First-principles data

ScRhCuSi (F-43m) by LAK => formation energy -0.57 eV atom⁻¹
La2RhAl4Ge2 (100) (I4/mmm), 6.4 Å thick layer by GGA-PBEsol => work function Φ 3.75 eV
Mg2AuIn8 (P4/mmm) by r²SCAN => L* (CIELAB colour) 95, a* value 0.00, b* value 0.00, chroma (C*ab) 0.00
Os4AlSi3 (R3) by r²SCAN => Fermi velocity (RMS average) 2.72 10⁵ m/s, plasma frequency along the a axis 2.54 eV, plasma frequency ωp along b 2.54 eV, plasma frequency along the c axis 2.56 eV
ordered CaIn0.5Al0.5 (P4/mmm) by r²SCAN => ρλ figure of merit along the worst transport axis 12.7 ×10⁻¹⁶ Ω m²
Cu2CrGaO4 (C2/m) by AM05 => net magnetization 0.00 μB per atom
Rb3Ag2NiBr9 (P-3m1) by r2SCAN+U+rVV10 => closest Ni–Br contact distance 2.54 angstrom, closest Ag–Br contact distance 2.65 angstrom, closest Rb–Br contact distance 3.69 angstrom
KTlPuBr6 (P-31c) by r2SCAN+rVV10 => DOS effective mass md* of the conduction band 9.8 m_e, conduction band effective density of states Nc at 300 K 7.8e+20 per cm³, energy separation to the next conduction band of the same spin 0.00 eV, energy distance to the bottom of the conduction band of opposite spin 1.17 eV, hole effective mass 1.3 m_e, hole density-of-states effective mass 0.95 m_e
Mn2VS4 (P-1) by r²SCAN => root mean square displacement (RMSD) of Mn along the crystallographic a axis at 298 K 0.109 angstrom, rms displacement u_rms of Mn along [010] at T = 298 K 0.087 angstrom, rms vibrational amplitude of manganese in the c direction at 298 K 0.085 angstrom, root mean square displacement (RMSD) of V along the crystallographic a axis at 298 K 0.092 angstrom, rms displacement u_rms of V along [010] at T = 298 K 0.082 angstrom, rms vibrational amplitude of vanadium in the c direction at 298 K 0.085 angstrom
ordered W0.5Mo0.5O3 (Amm2) by r²SCAN => powder SHG coefficient 0.76 pm/V, largest nonlinear optical coefficient d with fundamental and second harmonic polarised in the same direction 1.36 pm/V, Miller's rule coefficient Δ 0.011 pm/V
wolframite-type nickel(II) molybdate, Rh incorporated on the Ni sublattice (Rh(Ni)), 1-in-4 replacement by M06-SX (remark: not the ground state) => theoretical largest eigenvalue gap in the neighborhood of the Fermi level 2.050 eV, theoretical HOMO-LUMO energy gap ΔEHL 0.000 eV, total spin magnetic moment of the cell 5 μB, highest spin magnetic moment among all atomic sites 1.742 μB [measured: undoped NiMoO4 (P2/c): band gap = 1.7 eV (polycrystal, 295 K, optical reflectance edge)]
Ta2NbRu (Fm-3m) by r²SCAN => calculated density 13.93 g/cc, energy relative to competing phases 20 meV per atom, cohesive energy Ec 7.45 eV atom⁻¹, DOS at the Fermi level 0.59 per eV per atom
KRu2P2 (I4/mmm) by r²SCAN => unscreened free-carrier plasma energy ħω_p 3.54 eV, lowest bare plasma energy over all polarisations 2.38 eV, energy of the lowest plasmon mode 15.59 eV, solar absorptance αs (opaque) 63 %, luminous transmittance T_lum for a 10 nm thin film 42 %, hyperbolic bandwidth 0.00 eV
ScGeSbO6 (P4_2nm), W incorporated on the Sb sublattice (W(Sb)) by r2SCAN with HSE06 band edges => zero-phonon line energy E_ZPL for capture of a hole by the defect with charge 0 2.81 eV, reorganization energy for hole capture by the q = 0 defect 1.06 eV, mean phonon energy of the q → q + 1 hole-capture transition with q = 0 80 meV, lower bound to the Huang-Rhys S factor for hole capture at a centre in charge state 0 13.3, classical activation energy for non-radiative capture of a hole by the defect with charge 0 0.72 eV, photoluminescence peak energy for radiative recombination of a valence-band hole with the defect in charge state 0 1.75 eV
Sr4AlIrO8 (P2_1/c) by r²SCAN => closest Al–O contact distance 1.74 angstrom, closest Ir–O contact distance 1.92 angstrom, closest Sr–O contact distance 2.38 angstrom
LaCr4Se8 (R-3m), at 300 K by r²SCAN => median group velocity of heat-carrying phonons along the direction of highest thermal conductivity 1.5 km s⁻¹, median heat-carrier lifetime in the most thermally conductive direction 15 ps
GaAl3O6 (R-3), holes by r2SCAN + spin-orbit coupling => (PF/τ)_max (300 K) 26 ×10¹⁰ W/(m K² s), (PF/τ)_max (900 K) 36 ×10¹⁰ W/(m K² s)
CsZnInTe3 (C2/c) by HSE06 => theoretical smallest direct gap 2.22 eV
FePt4 (110) (I4/m), a half-occupied layer of Fe termination above Pt by r²SCAN => work function Φ 4.80 eV
MgScInS4 (Imma), for T = 300 K by r²SCAN => phonon thermal conductivity along the a axis 8.9 W m-1 K-1, κL along b 8.8 W m-1 K-1, c-axis phonon thermal conductivity kph 8.5 W m-1 K-1
RhAgZn6 (Pmm2) by r²SCAN => elastic tensor component C11 220 GPa, elastic tensor component C12 83.7 GPa, elastic tensor component C13 86.8 GPa, elastic tensor component C22 206 GPa, elastic tensor component C23 77.4 GPa, elastic tensor component C33 188 GPa
LaIr6Si4 (P-6m2) by r²SCAN => orbital-resolved DOS at EF for La 5d (eV⁻¹ per La atom) 0.20, orbital-resolved DOS at EF for La 4f (eV⁻¹ per La atom) 0.038, orbital-resolved DOS at EF for Ir 5d (eV⁻¹ per Ir atom) 0.35, orbital-resolved DOS at EF for Si 3p (eV⁻¹ per Si atom) 0.098
SrSiN2 (P2_1/c), Li incorporated on the Sr sublattice (Li(Sr)) by DD-RSH-CAM (remark: further charges may be stable) => transition level ε(0/−1) measured from the VBM 0.74 eV, transition level ε(0/−1) measured down from the CBM 4.10 eV
PbGaAlSe4 (P4/nbm), keeping the PbGaAlS4 lattice by MACE-MPA-0 (machine-learned potential) (remark: without LO-TO splitting) => ω_max(Γ) 388 cm⁻¹